Computed values

## Sr3GeO (Imma)
DFT-PBEsol results
cell volume per atom: 25.2 Å³ per atom
measured: Sr3GeO (Pnma): volume 25.73 Å³/atom (diffraction)

## KTlCuBr$_{4}$ (P2$_{1}$/m)
r²SCAN+rVV10 shifted to the HSE06 gap results
calculated blueshift of the absorption onset from the bandgap: 0.10 eV
energy at which direct absorption first reaches 10 per micrometre: 1.98 eV
theoretical maximum power conversion efficiency of a 0.5 μm thick solar cell from direct absorption: 29.7 %

## LiAgSO4 (I-4)
TM results
cell volume per atom: 13.7 Å³ per atom

## ZrTiInN (P$\bar{3}$m1)
DFT (r2SCAN) results
bulk modulus: 143 GPa

## NdH2I (No. 166)
r²SCAN+rVV10 results
m$_{e}$* (∥ ab): 0.81 m_0
effective mass of electrons along the crystallographic c axis: 1.3 m_0

## Cs$_{2}$CdV$_{2}$O$_{6}$Cl$_{2}$ (Cm)
DFT (r2SCAN) results
remark: signs depend on the cell's orientation
ionic contribution to the electro-optic coefficient r$_{51}$: 1.30 pm/V
ionic contribution to the electro-optic coefficient r$_{13}$: 1.38 pm/V
ionic contribution to the electro-optic coefficient r$_{33}$: 0.99 pm/V
ionic contribution to the electro-optic coefficient r$_{21}$: 0.56 pm/V
ionic contribution to the electro-optic coefficient r$_{42}$: 0.06 pm/V
ionic contribution to the electro-optic coefficient r$_{62}$: 0.40 pm/V

## VGe2 (Fddd)
DFT (r2SCAN) results
θ$_{CW}$: 204 K

## Ag$_{2}$In$_{2}$S$_{3}$Te (C2), $\mathrm{As_{S}}$ (site 2 of 2), site fraction 1/12
r²SCAN+rVV10 results
remark: doubtful: it includes the strain energy of another functional's geometry
substitution energy E$_{sub}$: 1.68 eV